{"compound": "cubic Li₂Mg₂P₃O₉N", "space_group": "P2₁3", "system": "F atom occupying an O lattice site, on the 12b lattice site at 0.01, 0.89, 0.21", "method": "HSE06", "transition level (−/+) above Ev [eV]": 4.30, "transition level (−/+) below Ec [eV]": 3.16}
{"compound": "triclinic Cu₁₆HgIn₈Al₈S₃₁", "space_group": "P1", "method": "r²SCANh", "total magnetic moment per atom [μ_B/atom]": 0.00}
{"compound": "SrRh2Sn", "space_group": "P63/mmc", "method": "r2SCAN", "interband contribution to ε2 at 3 eV": 10, "interband contribution to ε2 at 5 eV": 2.9}
{"compound": "tetragonal Co₂Al₃", "space_group": "I4/mmm", "method": "r2SCAN", "unscreened plasma energy of the conduction electrons [eV]": 3.74, "lowest principal unscreened plasma frequency [eV]": 1.46, "lowest plasmon excitation energy [eV]": 19.68, "percentage of solar radiation absorbed by an opaque slab [%]": 51, "daylight transmittance of a 10 nm film [%]": 25, "width of the hyperbolic region [eV]": 0.00}
{"compound": "trigonal Li₂Ni₃Zn₄", "space_group": "P-3m1", "method": "r2SCAN", "formation energy [eV/atom]": -0.21}
{"compound": "monoclinic CaMnAmTiO₆", "space_group": "Pc", "method": "r²SCAN+U", "nearest-neighbour Mn–O distance [Å]": 1.89, "nearest-neighbour Ti–O distance [Å]": 1.92, "nearest-neighbour Am–O distance [Å]": 2.31, "nearest-neighbour Ca–O distance [Å]": 2.34}
{"compound": "monoclinic plutonium(III) orthophosphate", "space_group": "P2₁/c", "method": "r2SCAN", "bulk/shear modulus ratio": 2.04, "compressional wave velocity [km/s]": 5.08, "shear wave velocity [km/s]": 2.77, "mean sound speed [km/s]": 3.09, "θD [K]": 398, "κ_min [W/mK]": 1.1}
{"compound": "In₀.₅₆Si₀.₂₆Ga₀.₁W₀.₀₈O₁.₇₅ glass", "method": "r²SCAN+rVV10", "remark": "a learned potential made the glass", "material density [g/cc]": 5.487, "modulus of elasticity in tension [GPa]": 82.612, "average cation CN": 5.028, "mean nearest-neighbour bond distance [Å]": 1.993, "energy of formation ΔEf [eV/atom]": -2.170}
{"compound": "orthorhombic Mg₂Zn₇InSbTeO₁₆", "space_group": "C222₁", "method": "r2SCAN", "B0 [GPa]": 155}
{"compound": "trigonal Ni₂In₃", "space_group": "P-3m1", "system": "uniaxially strained by -0.8% along [11-20]", "method": "mBEEF", "DOS within ~0.2 eV of EF [states/eV per atom]": 0.310}
{"compound": "hexagonal La₃RhSn₃Ge₂", "space_group": "P-62m", "method": "r2SCAN", "volume per atom [Å³ per atom]": 25.2}
{"compound": "orthorhombic Ca₃BiSb", "space_group": "Pmmn", "system": "holes in the valence band", "method": "r²SCAN with spin–orbit coupling", "remark": "The undoped crystal's own electrons and holes change the coefficient by 10 μV/K or more up to 10¹⁸ per cm³ at 600 K and up to 10¹⁹ at 900 K, and the second set's often at heavier doping and lower temperature too. Those values hang on the gap, and on giving electrons and holes the same relaxation time. r2SCAN usually makes a gap too narrow", "(S²σ/τ)_max at T = 300 K [×10¹⁰ W/(m K² s)]": 3.3, "(S²σ/τ)_max at T = 600 K [×10¹⁰ W/(m K² s)]": 8.0, "(S²σ/τ)_max at T = 900 K [×10¹⁰ W/(m K² s)]": 12}
{"compound": "cubic TaFe₂", "space_group": "Fd-3m", "method": "r2SCAN", "shear modulus of elasticity [GPa]": 101, "modulus of elasticity in tension [GPa]": 258, "experiment": "TaFe2 (P63/mmc): Young's modulus = 282 GPa (nanoindentation)"}
{"compound": "MgAg14Ga", "space_group": "Amm2", "method": "r2SCAN", "Drude plasma energy ħΩ_p [eV]": 6.66, "root-mean-square Fermi velocity [×10⁵ m/s]": 10.2, "resistivity–mean free path product (ρλ) [×10⁻¹⁶ Ω m²]": 12.4, "smallest intraband plasma frequency [eV]": 6.48, "ωp,max [eV]": 6.86, "ρ × λ (best axis) [×10⁻¹⁶ Ω m²]": 11.8}
{"compound": "a-Si₀.₇Ca₀.₃O₁.₀₃N₀.₄₄/GaN insulator-semiconductor interface", "method": "dielectric-dependent PBE0", "remark": "a learned potential made the glass", "calculated band gap of the dielectric [eV]": 6.384}
{"compound": "tetragonal ScTi₂Al₅", "space_group": "I4/mmm", "method": "r2SCAN", "N(EF) [per eV per atom]": 0.54}
{"compound": "Zn4OS3", "space_group": "P-43m", "method": "r2SCAN", "one-dimensional r.m.s. amplitude of vibration of zinc atoms at 298 K [Å]": 0.100, "one-dimensional r.m.s. amplitude of vibration of oxygen atoms at 298 K [Å]": 0.088, "one-dimensional r.m.s. amplitude of vibration of sulfur atoms at 298 K [Å]": 0.089}
{"compound": "monoclinic PrHo₃S₆", "space_group": "P2₁/m", "system": "Zr atom occupying a Ho lattice site, Wyckoff 2e, fractional coordinates (0.16, 0.25, 0.59), defect formation energy minimized over allowed chemical potentials", "method": "r²SCAN with HSE06 band edges", "remark": "further charges may be stable", "E_form (EF at midgap) [eV]": -0.63}
{"compound": "monoclinic I₂Br", "space_group": "C2", "method": "r²SCAN+D3(BJ)", "volume per atom [Å³ per atom]": 40.5}
{"compound": "RbY2CuS4", "space_group": "Cmcm", "system": "at 600 K", "method": "r2SCAN", "intragrain lattice thermal conductivity along a for a grain size of 100 nm [W/mK]": 1.7, "κL along b in a single 100 nm grain [W/mK]": 0.92, "phonon thermal conductivity in the c direction inside one 100 nm grain [W/mK]": 1.1}
{"compound": "monoclinic BaMgSe₂", "space_group": "Cm", "method": "r2SCAN", "volume per atom [Å³ per atom]": 27.6}
{"compound": "tetragonal Ir₂Co₃", "space_group": "I4/mmm", "system": "(110)-oriented surface, 7.5 Å slab", "method": "LDA", "remark": "doubtful: it includes the strain energy of another functional's geometry", "specific surface energy [J/m2]": 3.60}
{"compound": "trigonal CsTlSnBr₆", "space_group": "P312", "method": "r²SCAN+rVV10", "centre of gravity of the occupied Sn 5s states with respect to the top of the valence band [eV]": -7.61, "Sn 5p orbital occupancy per atom": 1.9, "Br 4p orbital occupancy per atom": 5.4, "centre of gravity of the occupied Br 4p states with respect to the top of the valence band [eV]": -1.46}
{"compound": "CuPt-ordered InGaP₂", "method": "AFQMC on cohesion (against r²SCAN+rVV10)", "cohesive energy correction ΔE_coh from AFQMC [eV/atom]": -0.05}